First-principles data

YMn₃NiB (P6/mmm, no. 191) by r2SCAN meta-GGA => volume per atom 14 Å3/atom
Al₄AsSb₃ (P4̄m2, no. 115) by GGA-PBEsol => formation energy -0.2 eV atom⁻¹
Mg₃As₂ (trimagnesium diarsenide) (C2/m, no. 12) by DFT-LDA => volume per atom 20 Å3/atom [measured: Mg3As2 (Pn-3m): volume 22.70 Å³/atom (diffraction)]
Ca2Si (Fm-3m) by GGA-PBEsol => crystal density 2.02 g cm⁻³ [measured: Ca2Si (PbCl2 type, Pnma): density 2.17 g/cm³]
Ca₂TiPtO₆ (C2/m, no. 12), ε_biax = +1% in the (010) plane, all other strains zero by GGA-PBEsol => calculated band-gap energy 1.1 eV
Cs₃Te (I4̄2m, no. 121) by r2SCAN+rVV10 => volume per atom 60 Å3/atom
Heusler ZrNi₂Al by GGA-PBEsol => volume per atom 14 Å3/atom
TlCl (thallium monochloride) (Cmcm, no. 63) by HSE06+D3 => calculated direct band gap 3.08 eV, crystal density 6.70 g cm⁻³ [measured: TlCl (Pm-3m): smallest direct gap 3.42 eV, density 7 g/cm³ (288 to 298 K)]
Li₅(O₂)F₃ (P6̄m2, no. 187) by r2SCAN meta-GGA => formation energy -2.5 eV atom⁻¹
Rb₂NaGdCl₆ (P2₁/c, no. 14), pH: 7 by a Pourbaix diagram (r2SCAN+rVV10, with tabulated energies of ions and oxides) => aqueous decomposition free energy ΔG_pbx at 1.23 V and pH 7 0.46 eV atom⁻¹, atomic fraction lost to dissolution or gas evolution at pH 7 and 1.23 V (excluding O and H) 100 %, PBR based on oxygen-containing solid products (pH 7, 1.23 V) 0.0
Zr₂NiP₂ (P6₃/mmc, no. 194) by r2SCAN meta-GGA => crystal density 6.27 g cm⁻³, energy relative to competing phases -46 meV atom⁻¹, cohesion energy 5.98 eV atom⁻¹, density of states at the Fermi level 0.15 per eV per atom
Ni₂Ta₆C₃S₆ (P3̄m1, no. 164) by r2SCAN+rVV10 => formation energy -0.9 eV atom⁻¹
Mn₂O₃ (manganic oxide) (Pbcn, no. 60) by r2SCAN+rVV10 => calculated band-gap energy 1.0 eV [measured: Mn2O3 (ζ, perovskite, P-1): band gap 0.45 eV (direct)]
K₂NiFeO₄ (I4̄, no. 82), start: HSE06 by DFT (HSE06) => E_g (HSE06 starting point for G₀W₀) 2.87 eV
CrTaO₄ (chromium(III) tantalate) (Cmmm, no. 65), start: r²SCAN by G0W0@r2SCAN => r2SCAN+G0W0 band gap 2.11 eV, smallest same-spin direct gap from G0W0 on top of r²SCAN 2.13 eV, exchange splitting of the conduction band minimum from G0W0 on top of r2SCAN 0.00 eV, exchange splitting of the valence band maximum from G₀W₀ on top of r²SCAN 0.00 eV [measured: CrTaO4 (alloy, P42/mnm): band gap 2.82 eV (UV-vis diffuse reflectance)]
rhombohedral Ba₂BiTaO₆ by a calculation of effective masses (r2SCAN on HSE06's structure, without spin-orbit coupling) => minimum eigenvalue of the hole effective-mass tensor 0.41 m₀, effective hole mass m_h* along the direction of largest mass 0.54 m₀, energy separation between the highest and second-highest valence bands at the VBM k-point 1.93 eV, smallest splitting between the lowest and next conduction bands near the conduction band minimum 0.36 eV, minimum VB1–VB2 splitting over states near the VBM 1.50 eV
Tb₂NiAsP (P6₃/mmc, no. 194) by PBEsol, quasi-harmonic to first order => PBEsol mean coefficient of linear thermal expansion (CLTE) between 300 and 1000 K 9.5 ×10⁻⁶ K⁻¹, mean linear thermal expansivity at 300 K calculated with the PBEsol functional 9.0 ×10⁻⁶ K⁻¹, GGA-PBEsol mean Grüneisen coefficient at 300 K 1.47, (∂P/∂T)_V at 300 K from PBEsol 2.98 MPa/K
Hf₃Os₃Si₂As (P6̄, no. 174) by r2SCAN meta-GGA => calculated band-gap energy 0.0 eV
NbMoCSi (P3m1, no. 156) by GGA-PBEsol => lowest Γ-point phonon frequency excluding acoustic modes (imaginary reported as negative) 174.6 1/cm, phonon-limited in-plane resistivity ρ_ab at 300 K 85.53 uOhm cm, e-ph resistivity at 300 K (I ∥ c) 73.50 uOhm cm, electron-phonon coupling strength λ 0.875, electronic MFP λ_e (T = 300 K) 1.591 nm
ThHfO₄ (C2/c, no. 15) by r2SCAN meta-GGA => crystal density 9.69 g cm⁻³, energy relative to competing phases 55 meV atom⁻¹, cohesion energy 7.89 eV atom⁻¹
Al₄As₃Sb (I4̄2m, no. 121) by HSE06 hybrid DFT => calculated band-gap energy 1.8 eV
SnCl₃ (C2, no. 5) by HSE06 hybrid DFT => calculated direct band gap 2.95 eV
Ruddlesden-Popper distrontium titanate, +1.5% equibiaxial strain in (100) by GGA-PBEsol => energy relative to the unstrained structure 5.318 meV atom⁻¹, half-trace of the in-plane stress tensor (compression negative) 4.117 GPa
Li₄MoO₅ (P1̄, no. 2) by HSE06 hybrid DFT => high-frequency relative permittivity 3.74, minimum optical phonon frequency at q = 0 79 1/cm, highest phonon frequency at Γ with the non-analytical term correction 892 1/cm
UCo₂Si₂ (I4/mmm, no. 139), without spin polarization by r2SCAN meta-GGA => formation energy -0.5 eV atom⁻¹
RbCuMgSe₂ (I4̄m2, no. 119), temperature: 300, carriers: holes, doping: 19 by AMSET in r2SCAN with spin-orbit coupling => AMSET hole drift mobility at T = 300 K 3 cm² V⁻¹ s⁻¹, AMSET thermopower at 300 K for 10¹⁹ cm⁻³ hole doping 511 μV/K, AMSET power factor S²σ at optimal hole doping at 300 K 37.9 μW/(cm K²)
WS₃ (tungsten(VI) sulfide) (P2₁/m, no. 11) by r2SCAN+rVV10 => formation energy -0.4 eV atom⁻¹
NaBTeO₅ (C2, no. 5) by r2SCAN meta-GGA => crystal density 4.98 g cm⁻³, energy relative to competing phases 52 meV atom⁻¹, cohesion energy 4.67 eV atom⁻¹
Au3Pd (Pm-3m), on the lattice of Au3Cu by r2SCAN meta-GGA (remark: doubtful) => density of states N(E) averaged over approximately E_F ± 0.2 eV 0.319 states/eV per atom
LiMn₂NI₂ (I4mm, no. 107) by r2SCAN meta-GGA => crystal density 4.65 g cm⁻³, cohesion energy 3.29 eV atom⁻¹
Na₅SbS₄I₂ (Amm2, no. 38) by r2SCAN+rVV10 => formation energy -1.1 eV atom⁻¹
TaNbC₂ (R3̄m, no. 166) by r2SCAN meta-GGA => crystal density 11.06 g cm⁻³, energy relative to competing phases -4 meV atom⁻¹, cohesion energy 8.07 eV atom⁻¹, density of states at the Fermi level 0.33 per eV per atom